How well do first-principles methods describe RhSb3 (Im-3)?

### Formation energy
| source | value | notes |
|---|---|---|
| PBE0 | -0.598 eV/atom | calculated |
| LAK | -0.404 eV/atom | calculated |
| revPBE | -0.377 eV/atom | calculated |
| DFT (r2SCAN) | -0.443 eV/atom | calculated |
| hybrid DFT (HSE06) | -0.57 eV/atom | calculated |
| DFT (LDA) | -0.418 eV/atom | calculated |
| SCAN | -0.471 eV/atom | calculated |
| DFT-PBE | -0.384 eV/atom | calculated |
| HSEsol | -0.584 eV/atom | calculated |
| PET-OMat-S (machine-learned potential) | -0.376 eV/atom | calculated |
| DFT-PBEsol | -0.406 eV/atom | calculated |
| r²SCAN, corrected for spin-orbit coupling | -0.438 eV/atom | calculated |
| OFR2 | -0.414 eV/atom | calculated |
| r²SCANh | -0.518 eV/atom | calculated |
| experiment | -135.2 kJ/mol, or -0.3503 eV/atom | formation enthalpy, powder, high-temperature direct synthesis calorimetry |

### Bulk modulus
| source | value | notes |
|---|---|---|
| r²SCAN0 | 110 GPa | calculated |
| RPBE | 82 GPa | calculated |
| DFT-PBEsol | 100.3 GPa | calculated |
| PBEsol, Reuss's bound at 300 K, on the crystal relaxed again in that | 97.3 GPa | calculated |
| PET-OMAD-S (machine-learned potential) | 88.96 GPa | calculated |
| DFT (r2SCAN) | 97.4 GPa | calculated |
| vdW-DF2 | 63.8 GPa | calculated |
| PBE+D3 | 97.9 GPa | calculated |
| PET-OMat, Reuss's bound at 300 K, on a structure that the potential relaxed and DFT didn't | 86.6 GPa | calculated |
| B3LYP | 85.5 GPa | calculated |
| DFT-PBE | 88.4 GPa | calculated |
| PBE0 | 105 GPa | calculated |
| DFT (LDA) | 106 GPa | calculated |
| hybrid DFT (HSE06) | 102 GPa | calculated |
| experiment | 95 GPa | skutterudite, powder, 298 K, Birch fit below 10 GPa, B0' fixed at 6, high-pressure XRD |

### Density
| source | value | notes |
|---|---|---|
| r²SCAN+rVV10 | 7.79 g/cm³ | calculated |
| DFT (r2SCAN) | 7.71 g/cm³ | calculated |
| DFT-PBE | 7.55 g/cm³ | calculated |
| OFR2 | 7.85 g/cm³ | calculated |
| DFT (LDA) | 7.987 g/cm³ | calculated |
| DFT-PBEsol | 7.864 g/cm³ | calculated |
| experiment | 7.96 g/cm³ | CoAs3 type, bracketed value, consistent with X-ray cell |
| experiment | 7.9 g/cm³ | skutterudite, 298 K, X-ray density |

### Volume
| source | value | notes |
|---|---|---|
| DFT (LDA) | 24.34 Å³/atom | calculated |
| hybrid DFT (HSE06) | 24.74 Å³/atom | calculated |
| AM05 | 24.66 Å³/atom | calculated |
| revPBE+D3 | 24.45 Å³/atom | calculated |
| PBE0 | 24.71 Å³/atom | calculated |
| PET-OMat-S+D3(BJ) (machine-learned potential) | 24.83 Å³/atom | calculated |
| r²SCAN-L | 25.71 Å³/atom | calculated |
| DFT-PBE | 25.74 Å³/atom | calculated |
| vdW-DF-cx | 24.93 Å³/atom | calculated |
| OFR2 | 24.75 Å³/atom | calculated |
| DFT-PBEsol | 24.72 Å³/atom | calculated |
| optB88-vdW | 25.86 Å³/atom | calculated |
| vdW-DF2 | 28.61 Å³/atom | calculated |
| DFT (r2SCAN) | 25.23 Å³/atom | calculated |
| experiment | 24.59 Å³/atom | diffraction |

### Thermal expansion at 300 K
| source | value | notes |
|---|---|---|
| PBEsol, quasi-harmonic to first order | 6.9 10⁻⁶/K | calculated |
| DFT-PBEsol | 7.2 10⁻⁶/K | calculated |
| experiment | 12.7 10⁻⁶/K | skutterudite |

### Lattice constant a
| source | value | notes |
|---|---|---|
| r²SCANh | 9.272 Å | calculated |
| DFT (LDA) | 9.184 Å | calculated |
| SCAN | 9.255 Å | calculated |
| PBE0 | 9.247 Å | calculated |
| hybrid DFT (HSE06) | 9.25 Å | calculated |
| vdW-DF3-opt2 | 9.327 Å | calculated |
| vdW-DF2 | 9.71 Å | calculated |
| DFT-PBE | 9.374 Å | calculated |
| OFR2 | 9.252 Å | calculated |
| DFT (r2SCAN) | 9.312 Å | calculated |
| revPBE | 9.421 Å | calculated |
| r²SCAN+D3 | 9.262 Å | calculated |
| DFT-PBEsol | 9.248 Å | calculated |
| HSEsol | 9.179 Å | calculated |
| experiment | 9.229 Å | skutterudite, 300 K, powder XRD Rietveld |